Within OFR2, V5C2 [P-1] is found to have a total magnetic moment per atom of 0.00 μB/atom. Hg7Sn [P-6m2] was studied in r2SCAN+rVV10, where its total magnetic moment per atom equals 0.00 μB/atom. Sb$_6$O$_{13}$ [Cm] was studied in r2SCAN+rVV10, where its total magnetic moment per atom equals 0.00 μB/atom. MnFeZn$_4$ [P4/mmm] (-0.8% strain applied along the [100] axis) was studied in BLYP, where its total magnetic moment per atom equals 0.85 μB/atom. Gd$_4$MnFe$_3$Si$_4$ [I$\bar{4}$2m] was studied in DFT (PBEsol), where its total magnetic moment per atom equals 2.54 μB/atom. Within DFT (r2SCAN), Nb$_4$Mn$_3$Be$_5$ [P$\bar{6}$m2] (remark: the magnetic order is undecided) is found to have a total magnetic moment per atom of 0.00 μB/atom. Within r2SCAN+rVV10, LiWN$_2$ [P6$_3$/mmc] is found to have a total magnetic moment per atom of 0.12 μB/atom. BaSr$_2$BiF$_4$ [P4/mmm] was studied in DFT (r2SCAN), where its total magnetic moment per atom equals 0.00 μB/atom. Ca4Bi2O [I4/mmm] was studied in DFT (r2SCAN), where its total magnetic moment per atom equals 0.00 μB/atom. Within DFT (r2SCAN), CaY$_4$Sb$_4$Te [I4/m] is found to have a total magnetic moment per atom of 0.00 μB/atom. In16Sn16O55Se [P-43m] was studied in DFT (r2SCAN), where its total magnetic moment per atom equals 0.00 μB/atom. Within DFT (r2SCAN), CsPaN2 [I-42d] is found to have a total magnetic moment per atom of 0.00 μB/atom. Fe$_{14}$CoZn [Cmmm] was studied in DFT (r2SCAN), where its total magnetic moment per atom equals 2.40 μB/atom. Within r2SCAN+U, Cu$_3$ScO$_6$ [Cmmm] is found to have a total magnetic moment per atom of 0.00 μB/atom. Co3Ga2Al2 [R-3m] was studied in DFT (r2SCAN), where its total magnetic moment per atom equals 0.00 μB/atom. Within HISS, FeOsRhGe [F-43m] is found to have a total magnetic moment per atom of 1.25 μB/atom. HfFe$_6$Ga$_6$ [Immm] was studied in DFT (r2SCAN), where its total magnetic moment per atom equals 1.07 μB/atom. URu2Zn [P4/mmm, no. 123] was studied in DFT (r2SCAN), where its total magnetic moment per atom equals 0.08 μB/atom. MnIn$_2$Ti$_2$S$_6$ [C2/m] was studied in DFT (r2SCAN), where its total magnetic moment per atom equals 0.45 μB/atom. Within DFT (r2SCAN), CeMnGe [P4/nmm] is found to have a total magnetic moment per atom of 0.00 μB/atom. A slab model of the (010) surface of LiFePb$_2$O$_6$ (film thickness ~8 Å, plane indexed on the ordered lattice, Zr replacing the outermost Pb atoms) was studied in DFT (LDA), where its total magnetic moment per atom equals 0.25 μB/atom. Within DFT (r2SCAN), NaCuMnSe$_2$ [P3m1] is found to have a total magnetic moment per atom of 0.00 μB/atom. KMg$_2$ScSe$_2$S$_2$ [P$\bar{3}$m1] was studied in DFT (r2SCAN), where its total magnetic moment per atom equals 0.00 μB/atom. Mg4Co7As6 [Im-3m] was studied in DFT (r2SCAN), where its total magnetic moment per atom equals 0.02 μB/atom. isoferroplatinum (FePt$_3$) (+1.6% strain applied along the [111] axis) was studied in DFT (r2SCAN) (remark: not the ground state), where its total magnetic moment per atom equals 1.18 μB/atom. Experimentally, unstrained Fe0.25Pt0.75 (alloy, Fm-3m) has a saturation moment per atom of 0.94 μB (4.2 K, magnetization). titanium diphosphide [I4/mcm] was studied in DFT (r2SCAN), where its total magnetic moment per atom equals 0.00 μB/atom. BaMgPdPtO6 [P-31m] was studied in DFT (r2SCAN), where its total magnetic moment per atom equals 0.00 μB/atom. MnCoNi$_{14}$ [Amm2] was studied in DFT (r2SCAN), where its total magnetic moment per atom equals 0.98 μB/atom. Within DFT (PBEsol), Mg2InN [P-3m1] is found to have a total magnetic moment per atom of 0.00 μB/atom. Within DFT (r2SCAN), YRhSi [P4/nmm] is found to have a total magnetic moment per atom of 0.10 μB/atom. MgFe$_3$B$_2$ [P6$_4$22] was studied in DFT (r2SCAN), where its total magnetic moment per atom equals 0.99 μB/atom. ZrSnGe$_2$ [Imma] was studied in DFT (r2SCAN), where its total magnetic moment per atom equals 0.00 μB/atom.